Crystal; Symmetry; System; Method; Remark; Result; expt.
Na₃ScCr₂S₆; C2/m; -; r2SCAN; -; theoretical lowest direct bandgap 2.05 eV; -
zircon-type NbBO₄; -; -; HSE06; -; theoretical lowest direct bandgap 4.27 eV; -
Rb4Ge(P2S6)2; C2/c; -; r²SCAN+rVV10; -; theoretical lowest direct bandgap 2.46 eV; -
SrGa₂Br₄; C2/m; -; HSE06; -; "theoretical lowest direct bandgap 3.30 eV; theoretical Eg^SOC 3.08 eV"; -
MoAs₂O₇; P2₁/c; -; HSE06; -; "theoretical lowest direct bandgap 4.02 eV; theoretical Eg^SOC 3.75 eV"; -
TlBiTe₂; R3̄m; -; HSE06; -; "theoretical lowest direct bandgap 0.67 eV; theoretical Eg^SOC 0.00 eV"; -
SrHCl; P4/nmm; -; r2SCAN; -; theoretical lowest direct bandgap 4.42 eV; -
CaFe3Ti4O12; Im-3; -; HSE06; -; "theoretical lowest direct bandgap 2.21 eV; mass density 4.75 g/cc; signed distance to the hull of all other phases (positive above) 33 meV per atom"; -
AgSnSeF; P4/nmm; -; r2SCAN; -; "theoretical lowest direct bandgap 1.58 eV; theoretical Eg^SOC 1.19 eV"; -
TbErGeBr2; P3m1; -; r²SCAN+rVV10; 4f levels left out; theoretical lowest direct bandgap 0.65 eV; -
KNaTl2I4; P2/m; -; HSE06; -; "theoretical lowest direct bandgap 3.51 eV; theoretical Eg^SOC 3.16 eV; theoretical lowest direct bandgap including spin-orbit interaction 3.16 eV"; -
rutile-type MgH₂; -; geometry: r2SCAN; QSGW with the vertex; -; theoretical lowest direct bandgap 7.29 eV; -
LiSrRhH₆; F4̄3m; -; HSE06; -; "theoretical lowest direct bandgap 4.63 eV; theoretical Eg^SOC 4.21 eV; theoretical lowest direct bandgap including spin-orbit interaction 4.57 eV"; -
LiTlPbF₆; P312; -; HSE06; -; "theoretical lowest direct bandgap 4.45 eV; theoretical Eg^SOC 4.03 eV; theoretical lowest direct bandgap including spin-orbit interaction 4.26 eV"; -
RbBrCl₄; P1̄; -; HSE06; -; "theoretical lowest direct bandgap 3.06 eV; theoretical Eg^SOC 3.03 eV"; -
clinopyroxene MgGeO₃; C2/c; -; r2SCAN; -; theoretical lowest direct bandgap 3.59 eV; MgGeO3 (Pbca): optical gap = 5.68 eV (polycrystal, 295 K, diffuse reflectance)
Ag2HgSnTeSe3; Cm; -; HSE06; -; "theoretical lowest direct bandgap 0.19 eV; theoretical Eg^SOC 0.13 eV"; -
CaMgGeO₄ olivine; -; -; HSE06; -; "theoretical lowest direct bandgap 5.56 eV; theoretical Eg^SOC 5.56 eV"; -
Zn₃AsI₂Cl; Pm; -; r²SCAN+rVV10; -; "theoretical lowest direct bandgap 1.54 eV; theoretical Eg^SOC 1.52 eV"; -
MgSi2B12; Pnma; -; r2SCAN; -; theoretical lowest direct bandgap 2.22 eV; -
Ra₃In₂O₆; I4/mmm; -; HSE06; -; "theoretical lowest direct bandgap 2.48 eV; theoretical Eg^SOC 1.85 eV; theoretical lowest direct bandgap including spin-orbit interaction 2.33 eV"; -
Cu3Fe4V6O24; P-1; -; r²SCAN+U; -; theoretical lowest direct bandgap 1.87 eV; -
PdGeTe₃; C2/m; -; HSE06; -; "theoretical lowest direct bandgap 0.68 eV; theoretical Eg^SOC 0.53 eV; theoretical lowest direct bandgap including spin-orbit interaction 0.72 eV"; -
MgPdV₂O₆; P1; -; r2SCAN; -; theoretical lowest direct bandgap 0.62 eV; -
PbCl2-type BaBr₂; -; -; PBE0; -; theoretical lowest direct bandgap 6.24 eV; -
PtTe; P42/mmc; -; HSE06; -; "theoretical lowest direct bandgap 1.19 eV; theoretical Eg^SOC 0.19 eV; theoretical lowest direct bandgap including spin-orbit interaction 1.11 eV"; PtTe (R-3m): band gap = 0 eV (a metal, no gap)
ordered Sr₀.₇₅Ca₀.₂₅S; Cmmm; -; HSE06; -; "theoretical lowest direct bandgap 3.43 eV; theoretical Eg^SOC 3.39 eV; mass density 3.39 g/cc; signed distance to the hull of all other phases (positive above) 13 meV per atom"; -
AgAl5Se8; C2; -; HSE06; -; "theoretical lowest direct bandgap 2.19 eV; theoretical Eg^SOC 2.16 eV"; -
Na2Mn(AsO4)(CO3); P21/m; -; HSE06; -; theoretical lowest direct bandgap 2.60 eV; -
orthorhombic NdGaO₃; -; -; HSE06; 4f levels left out; "theoretical lowest direct bandgap 5.63 eV; theoretical Eg^SOC 5.55 eV"; smallest direct gap = 6.29 eV (generalized ellipsometry), band gap = 3.8 eV (single crystal)
TlGeIO6; P312; -; HSE06; -; "theoretical lowest direct bandgap 3.23 eV; theoretical Eg^SOC 2.98 eV; theoretical lowest direct bandgap including spin-orbit interaction 3.22 eV"; -
RbNbOCl₄; C2; -; HSE06; -; "theoretical lowest direct bandgap 3.77 eV; theoretical Eg^SOC 3.72 eV"; -